Computed values

Crystal & Symmetry & Theory & Remark & Result & measured \\
\hline
WSi2N4 & P63/mmc & HSE & - & theoretical minimum direct band gap 2.98 eV & - \\
Pt4Sn3Sb2Se3 & R3 & HSE & - & theoretical minimum direct band gap 0.81 eV & - \\
NaZnP & P63/mmc & HSE & - & theoretical minimum direct band gap 2.03 eV & - \\
Tl2CdCl4 & P4/mmm & HSE & - & theoretical minimum direct band gap 3.41 eV & - \\
KSnP & R-3m & HSEsol & - & theoretical minimum direct band gap 1.45 eV; theoretical density 3.66 g/cm3; formation energy ΔEcp relative to the most competing phases 8 meV per atom & - \\
silicon(IV) oxide & P6/mmm & HSE & - & theoretical minimum direct band gap 7.15 eV; theoretical density 1.97 g/cm3; formation energy ΔEcp relative to the most competing phases 26 meV per atom & SiO2 (P42/mnm): optical gap = 8.75 eV (single crystal, 290 K, optical absorption threshold); SiO2 (crystalline silica): density = 2.66 g/cm³ \\
Li6CaPb2O6 & R-3 & HSE & - & theoretical minimum direct band gap 3.41 eV & - \\
lithium thulium oxide & I41/amd & HSE & 4f levels left out & theoretical minimum direct band gap 6.20 eV & - \\
RbCrO2 & I-42d & HSE & - & theoretical minimum direct band gap 1.85 eV & - \\
TlCoF6 & Fm-3m & HSE & - & theoretical minimum direct band gap 3.82 eV; theoretical density 4.68 g/cm3 & - \\
trirubidium phosphide & P63/mmc & HSE & - & theoretical minimum direct band gap 0.62 eV & - \\
TeSe2 & P2 & HSE & - & theoretical minimum direct band gap 1.47 eV & - \\
Na2CaS2 & Pbcn & HSE & - & theoretical minimum direct band gap 3.81 eV & - \\
double perovskite Cs2AgAuCl6 & I4/mmm & HSE & - & theoretical minimum direct band gap 1.07 eV & - \\
silver hexafluorotantalate & Fm-3m & r²SCAN & - & theoretical minimum direct band gap 3.99 eV & - \\
Mg2ZnP2 & Cm & HSEsol & - & theoretical minimum direct band gap 1.98 eV; theoretical density 3.23 g/cm3 & - \\